Simulation summary

GaAl4P4As [Cm] by PET-OMat-S (machine-learned potential) -> mean atomic volume 21.4 Å3/atom
Mo3B2 [P4/mbm] by r2SCAN -> mean atomic volume 11.4 Å3/atom
RbMgMoF6 [Imma] by r2SCAN+U -> mean atomic volume 16.2 Å3/atom
Sr2ON2 [I4_1/amd] by r2SCAN -> mean atomic volume 16.1 Å3/atom
Te3Bi4 [R-3m] by rev-vdW-DF2 -> mean atomic volume 35.0 Å3/atom
MgCu2GeTe3Se [Cm] by PET-OMat-S (machine-learned potential) -> mean atomic volume 27.6 Å3/atom
La7Ni2S2 [Imm2] by r2SCAN -> mean atomic volume 27.4 Å3/atom
WPtRu [P4/nmm] by PBEsol -> mean atomic volume 14.7 Å3/atom
NOIF4 [I4cm], under 1 GPa by PET-OMAD-S+D3(BJ) (machine-learned potential) -> mean atomic volume 15.1 Å3/atom
Ba4Au2S4BrCl [P2/m] by PBEsol (remark: doubtful: the cells may differ in a second way, such as a distortion that only some of them made, so their differences needn't come from the stated change) -> mean atomic volume 32.6 Å3/atom
Sc2AsSe [R3m] by r2SCAN -> mean atomic volume 20.8 Å3/atom
Tl2Cd2(SO4)3 [P213] by PBE -> mean atomic volume 15.7 Å3/atom; vs experimental value: volume = 14.69 Å³/atom (diffraction)
CaB2O4 [Cccm] by r2SCAN+rVV10 -> mean atomic volume 9.5 Å3/atom; vs experimental value: CaB2O4 (Pccn): volume = 10.35 Å³/atom (diffraction)
BaSr3SnGe3 [Pmm2] by PBEsol -> mean atomic volume 30.5 Å3/atom
CoNi2P [P6_3cm] by r2SCAN+rVV10 -> mean atomic volume 10.6 Å3/atom
VSn2S6 [C2/m] by rVV10 -> mean atomic volume 22.0 Å3/atom
L12 TiPd3, -2% isotropic strain within the (001) plane by rVV10 -> mean atomic volume 15.1 Å3/atom; vs experimental value: unstrained TiPd3 (Pm-3m): volume = 13.94 Å³/atom (diffraction)
RuTeSe [Fdd2] by r2SCAN -> mean atomic volume 20.9 Å3/atom
CoPdNi4 [Cmmm], +1.5% biaxial strain in the (001) plane by HSE06 (remark: doubtful: it relaxed to a cell whose proportions differ from the given one's by over 8%) -> mean atomic volume 12.5 Å3/atom
Sc5Ga2Al13 [P4/m] by r2SCAN -> mean atomic volume 17.0 Å3/atom
ZnHg4SSeTe3 [Cm] by CAM-B3LYP -> mean atomic volume 30.8 Å3/atom
La2BiCuSe5 [Cmc2_1] by r2SCAN+rVV10 -> mean atomic volume 25.2 Å3/atom
FrK4Br5 [Immm], uniaxial strain ε = +1.2% along [010] by PBEsol -> mean atomic volume 38.7 Å3/atom
NdAgTe2 [P-42_1m] by r2SCANh -> mean atomic volume 32.1 Å3/atom